Computed values

Formula, Space group, Theory, Result, experiment
HoRh2Si2, I4/mmm, r2SCAN, shear modulus 96.8 GPa; Young's modulus 244 GPa; Poisson ratio 0.26; density 8.82 g/cm³; hydrostatic bulk modulus 169 GPa; universal anisotropy index 0.23, -
SiNF, Pmn21, r²SCAN+rVV10, shear modulus 56.4 GPa; Young's modulus 138 GPa; Poisson ratio 0.22; density 3.01 g/cm³; hydrostatic bulk modulus 47.6 GPa; universal anisotropy index 7.3, -
Sr5Zn2Al, I4/mcm, r2SCAN, shear modulus 13.7 GPa; Young's modulus 34.5 GPa; Poisson ratio 0.26; density 3.40 g/cm³; hydrostatic bulk modulus 23.7 GPa; universal anisotropy index 0.37, -
MnCo5Zn2, I4/mmm, r2SCAN, shear modulus 92.4 GPa; Young's modulus 234 GPa; Poisson ratio 0.27; density 8.55 g/cm³; hydrostatic bulk modulus 167 GPa; universal anisotropy index 1.1, -
La2YIn3, P4/mmm, r2SCAN, shear modulus 24.1 GPa; Young's modulus 62.9 GPa; Poisson ratio 0.31; density 6.69 g/cm³; hydrostatic bulk modulus 54.1 GPa; universal anisotropy index 3.0, -
Hf2CoPd, C2/m, r2SCAN, shear modulus 48 GPa; Young's modulus 131 GPa, -
V2MoRu3, P4/mmm, r2SCAN, shear modulus 96.8 GPa; Young's modulus 259 GPa; Poisson ratio 0.34; density 10 g/cm³; hydrostatic bulk modulus 268 GPa, -
Na5Co3F14, P21/c, r²SCAN+U, shear modulus 25.6 GPa; Young's modulus 64.6 GPa; Poisson ratio 0.26; density 3.41 g/cm³; hydrostatic bulk modulus 44.7 GPa; universal anisotropy index 0.25, -
LiPd4Be3, Im-3m, r2SCAN, shear modulus 86.4 GPa; Young's modulus 221 GPa, -
C6H12FeN8O8, P-1, r²SCAN+rVV10, shear modulus 10.9 GPa; Young's modulus 28.5 GPa; Poisson ratio 0.31; density 1.93 g/cm³; hydrostatic bulk modulus 17.0 GPa; universal anisotropy index 8.7, -
Zr2NiGa8, P4/mmm, r2SCAN, shear modulus 43.6 GPa; Young's modulus 115 GPa; Poisson ratio 0.32; density 7.34 g/cm³; hydrostatic bulk modulus 108 GPa; universal anisotropy index 0.18, -
ZrRhPtZn, I-4m2, r2SCAN, shear modulus 70.4 GPa; Young's modulus 188 GPa; Poisson ratio 0.34; density 12 g/cm³; hydrostatic bulk modulus 191 GPa; universal anisotropy index 0.97, -
TlCu3S2, C2/m, r2SCAN, shear modulus 17 GPa; Young's modulus 47 GPa, -
GaGeSb, R-3m, r²SCAN+rVV10, shear modulus 35.7 GPa; Young's modulus 89.0 GPa; Poisson ratio 0.25; density 5.50 g/cm³; hydrostatic bulk modulus 58.5 GPa; universal anisotropy index 0.21, -
Sc6MgAl5, Cmmm, r2SCAN, shear modulus 48.1 GPa; Young's modulus 119 GPa; Poisson ratio 0.24; density 3.01 g/cm³; hydrostatic bulk modulus 76.9 GPa; universal anisotropy index 4.3, -
Sc2ZrIn, P4/mmm, r2SCAN, shear modulus 46.3 GPa; Young's modulus 115 GPa; Poisson ratio 0.24; density 5.34 g/cm³; hydrostatic bulk modulus 74.6 GPa; universal anisotropy index 1.0, -
TiNb5Sb2, P-4m2, r2SCAN, shear modulus 65.6 GPa; Young's modulus 174 GPa; Poisson ratio 0.33; density 8.59 g/cm³; hydrostatic bulk modulus 171 GPa; universal anisotropy index 0.22, -
AgPtRhO4, Imma, r2SCAN, shear modulus 38.9 GPa; Young's modulus 108 GPa; Poisson ratio 0.39; density 8.89 g/cm³; hydrostatic bulk modulus 166 GPa; universal anisotropy index 0.53, -
PtAu2Sn2Ge2, C2/m, r2SCAN, shear modulus 30.9 GPa; Young's modulus 83.6 GPa; Poisson ratio 0.35; density 11.1 g/cm³; hydrostatic bulk modulus 92.5 GPa; universal anisotropy index 1.8, -
MnGaAl3, R-3m, r2SCAN, shear modulus 61 GPa; Young's modulus 147 GPa, -
CoGaCrO4, P4_122, r²SCAN+U, shear modulus 82.2 GPa; Young's modulus 218 GPa; Poisson ratio 0.33; density 5.65 g/cm³; hydrostatic bulk modulus 209 GPa; universal anisotropy index 0.12, -
ordered Ta1.5Nb0.5Mn, P4/mmm, r2SCAN, shear modulus 89.5 GPa; Young's modulus 237 GPa; Poisson ratio 0.32; density 13.3 g/cm³; hydrostatic bulk modulus 224 GPa; universal anisotropy index 0.10, -
La2YP2, P4/mbm, r²SCAN+rVV10, shear modulus 42.6 GPa; Young's modulus 107 GPa; Poisson ratio 0.26; density 5.59 g/cm³; hydrostatic bulk modulus 74.3 GPa; universal anisotropy index 0.06, -
ordered SnTe0.25Se0.75, Pm, r²SCAN+rVV10, shear modulus 21.1 GPa; Young's modulus 53.7 GPa; Poisson ratio 0.27; density 6.15 g/cm³; hydrostatic bulk modulus 37.6 GPa; universal anisotropy index 3.3, -
La3Lu5Pd4, Pmm2, r2SCAN, shear modulus 21 GPa; Young's modulus 55 GPa, -
KGe3As3, Pnma, r²SCAN+rVV10, shear modulus 17 GPa; Young's modulus 39 GPa, -
ruthenium monoboride (RuB), I4_1md, r2SCAN, shear modulus 148 GPa; Young's modulus 383 GPa; Poisson ratio 0.30; density 9.18 g/cm³; hydrostatic bulk modulus 318 GPa; universal anisotropy index 0.34, RuB (P-6m2): bulk modulus = 261 GPa (powder)
Ag2AuV3S6, P-62m, r2SCAN, shear modulus 40.8 GPa; Young's modulus 104 GPa; Poisson ratio 0.27; density 6.06 g/cm³; hydrostatic bulk modulus 64.3 GPa; universal anisotropy index 3.4, -
BaCuSn, C2/m, r2SCAN, shear modulus 15.2 GPa; Young's modulus 40.2 GPa; Poisson ratio 0.32; density 5.91 g/cm³; hydrostatic bulk modulus 36.0 GPa; universal anisotropy index 2.0, -
B2 ScAl, Pm-3m, r2SCAN, shear modulus 46.9 GPa; Young's modulus 118 GPa, -
Ca3WN3, Cmcm, r2SCAN, shear modulus 53 GPa; Young's modulus 132 GPa, -
C4H10N4Si, P2_1, r²SCAN+rVV10, shear modulus 3.2 GPa; Young's modulus 8.6 GPa; Poisson ratio 0.34; density 1.26 g/cm³; hydrostatic bulk modulus 9.1 GPa; universal anisotropy index 6.7, -